Computed values

r2SCAN gives rhombohedral Gd2H4S (R-3m, rhombohedral) an E_form of -1.2 eV atom⁻¹.
r2SCAN+D3(BJ) predicts that GeIBr2 (C2/m) (at 2 GPa) has a lowest ω_opt(Γ) (< 0 if imaginary) of 27.96 cm-1.
r2SCAN+D4 gives triclinic Fr5SbTe4 (P1, triclinic) an average volume per atom of 61 A^3/atom.
r2SCAN+rVV10 gives monoclinic C7H8ClNO3S (Cc, monoclinic) a computed direct gap Eg^dir of 4.33 eV.
r2SCAN predicts that the (110) surface of cubic Si (Ia-3, cubic) (top layer Si, then 2 Si) has a perpendicular relaxation of the outermost silicon atoms away from the slab's central plane of 0.15 angstrom.
r2SCAN with HSE06 band edges predicts that a film of crystalline TiN on a-ZrO2 (remark: a learned potential made the glass; doubtful) has a p-type Schottky barrier of 4.362 eV.
r2SCAN predicts that orthorhombic Sn3CoLa (Cmmm, orthorhombic) has a modulus of the Co atomic spin moment with SO coupling of 0.90 Bohr magnetons and a total spin magnetic moment with spin-orbit coupling of 0.87 μB per formula unit.
r2SCAN gives hexagonal In3Mn2Zr3 (P-62m, hexagonal) a rigidity modulus of 52.1 GPa, a tensile modulus of 131 GPa, a Poisson's coefficient ν of 0.26, a crystallographic density Dx of 7.42 g/cc, a bulk modulus B of 91.8 GPa and an AU of 0.49.
r2SCAN+rVV10 and r2SCAN gives HgAsP (P3m1) (remark: signs depend on the cell's orientation) a piezoelectric stress coefficient e15 of 0.05 C/m2, a piezoelectric stress coefficient e22 of -0.05 C/m2, a piezoelectric stress coefficient e31 of -0.05 C/m2 and a piezoelectric stress coefficient e33 of 0.13 C/m2.
PET-OMat-S (machine-learned potential) predicts that orthorhombic V5Nb (Cmmm, orthorhombic) has an average volume per atom of 14 A^3/atom.
r2SCAN predicts that D03 Fe3Si has an average volume per atom of 11 A^3/atom. When it is measured, the volume is 11.24 Å³/atom (diffraction).
r2SCAN gives tetragonal Li8Cr (I4/mmm, tetragonal) a lowest ω_opt(Γ) (< 0 if imaginary) of 136.3 cm-1.
r2SCAN+rVV10 shifted to the HSE06 gap gives Ba4N2ICl (R-3m) an ordinary refractive index at 589 nm of 2.42 and a refractive index along the c axis at 589 nm of 2.44.
r2SCAN gives Ni5Al3 (Cmmm) a plasma frequency ωp of 4.05 eV, an RMS Fermi velocity of 3.90 ×10⁵ m/s, a resistivity–mean free path product (ρλ) of 12.7 ×10⁻¹⁶ Ω m², a minimum plasma energy ħω_p of 3.35 eV, a max. plasma freq. of 4.50 eV and a product of resistivity and electron mean free path along the most favourable axis of 10.7 ×10⁻¹⁶ Ω m².
r2SCAN+U predicts that rhombohedral Mn3MgO7 (R-3, rhombohedral) has a highest phonon frequency ω_max of 735 cm-1, a highest zone-center longitudinal optical phonon frequency of 733 cm-1, a centroid of the phonon DOS of 438 cm-1, a Debye temp. (from avg. phonon frequency) of 841 K, a widest gap in the phonon density of states of 0 cm-1 and a zero-point vibrational energy of 81.5 meV/atom.
r2SCAN+rVV10 predicts that rhombohedral NiPt2Si4 (R-3m, rhombohedral) has a density of states N(E) averaged over approximately EF ± 0.2 eV of 0.319 states/eV per atom.